First-principles data

We ran r2SCAN with HSE06 band edges on Ca-site Li (LiCa) in ordered Sr2.5Ca0.5AlO4F (space group Fmm2, #42) (remark: further charges may be stable) and found that its transition level ε(−/0) measured from the VBM is 1.13 eV and its transition level ε(−/0) measured down from the CBM is 4.86 eV.

We ran r2SCAN with spin–orbit coupling on Ag1 Au1 O4 Sr2 (space group C2/m, #12) and found that its ratio of electrical conductivity to relaxation time at 900 K without doping is 0.00049 ×10¹⁸ per Ω m s.

We ran r²SCAN on the N 1s core level of SiNF (space group Pmn21) (reference: TiN, in space group 225) and found that its binding energy E_B (E_VBM = 0) is 396.37 eV, its BE shift is -0.80 eV, its initial-state contribution to the binding energy shift is -3.20 eV and its final-state contribution to the core-level shift is 2.40 eV.

When C10H4N2S2 (space group P-1) is calculated with r2SCAN+rVV10, the mean atomic volume is 12.2 A^3/atom. As measured, C10H4N2S2 (P-1) has a volume of 12.78 Å³/atom (173 K, diffraction).

We ran r²SCAN on the (101) surface of Ba2Zn3As2O2 (space group I4/mmm) (ending in half a plane of ZnO over As, from the bulk band edges) and found that its E_vac − E_VBM is 4.10 eV.

We ran r2SCAN+rVV10 on HoRh (100) [Pm-3m]/AlSb (110) [F-43m] (remark: this method failed a lab check: work of separation) and found that its work of separation per unit area is 2.99 J m-2.

When LaZnFeSnO6 (space group Pc) is calculated with r2SCAN+U, the modulus of the zinc nuclear quadrupole coupling e²Qq/h is 27.6 MHz, the highest ν_NQR(Zn) is 7.76 MHz, the principal EFG component V_zz at the Fe site is -1.65 ×10²¹ V/m², the Fe quadrupolar asymmetry parameter η_Q is 0.34, the principal EFG component V_zz at the Sn site is -5.25 ×10²¹ V/m² and the Sn quadrupolar asymmetry parameter η_Q is 0.28.

When Al3BN4 (space group Pmn21) is calculated with r²SCAN, the mass density is 3.35 g/cm^3 and the cohesive energy is 5.91 eV atom⁻¹.

We ran r2SCAN with spin–orbit coupling on Ti2Ni9Cu (space group P4/mmm) and found that its magnetic polarization J (spin only) is 0.17 T.

We ran r²SCAN on Ir1 Se2 (space group Pnma, #62) and found that its first-neighbor distance r(Ir–Se) is 2.44 angstrom.

When Al3 Ca2 Pt4 (space group Cmce, #64) is calculated with r²SCAN, the electronic DOS at the Fermi energy is 0.34 per eV per atom.

When Bi1 O5 Ru1 (space group P1, #1) is calculated with r2SCAN+rVV10, the first-neighbor distance r(Ru–O) is 1.75 angstrom and the first-neighbor distance r(Bi–O) is 2.11 angstrom.